r²SCAN gives orthorhombic Cr₃Pt₅ in Cmmm an average volume per atom of 14.6 Å³ per atom.
LDA predicts that rhombohedral Pt₃Cu₂ in R3̄m has an average volume per atom of 13.4 Å³ per atom.
r2SCAN+rVV10 gives orthorhombic La₂GaSe in Cmcm an average volume per atom of 28.3 Å³ per atom.
r²SCAN gives MgHfPt2Sb2 in I-42d an average volume per atom of 21.2 Å³ per atom.
r²SCAN gives trigonal InGa₃Sb₂As₂ in P3m1 (+3.6% strain applied along the [11̄00] axis) an average volume per atom of 27.8 Å³ per atom.
HSE06 predicts that rhombohedral MgCd₂Hg₂Se₅ in R3m has an average volume per atom of 28.7 Å³ per atom.
PET-OMAD-S (machine-learned potential) predicts that tetragonal InGaSb₂ in P4/nmm has an average volume per atom of 25.1 Å³ per atom.
HISS predicts that trigonal SnGe₁₂Si₃ in P3m1 has an average volume per atom of 22.6 Å³ per atom.
r²SCAN gives monoclinic Fr₅OsO₆ in C2/m an average volume per atom of 23.5 Å³ per atom.
r2SCAN+U gives orthorhombic LiNi₂O₄ in Imma an average volume per atom of 9.2 Å³ per atom.
r²SCAN predicts that orthorhombic NiPt₃Cu₄ in Immm has an average volume per atom of 12.9 Å³ per atom.
PET-OMat-S (machine-learned potential) gives rhombohedral Sc₃Hf₂N₄ in R3̄m (-0.5% strain applied along the [0001] axis) an average volume per atom of 13.0 Å³ per atom.
r2SCAN+D4 predicts that orthorhombic HfO(SeO₃) in Pnma has an average volume per atom of 14.6 Å³ per atom.
vdW-DF3-opt1 gives trigonal Hf₂WSe₃Te₃ in P3m1 an average volume per atom of 25.2 Å³ per atom.
r2SCAN+rVV10 predicts that trigonal Ta₂CS₂ in P321 has an average volume per atom of 16.3 Å³ per atom.
Measurements on Fe2TiO4 (Fd-3m) find a volume of 11.14 Å³/atom (diffraction). r2SCAN+U predicts that monoclinic Fe₂TiO₄ in C2/c has an average volume per atom of 11.2 Å³ per atom.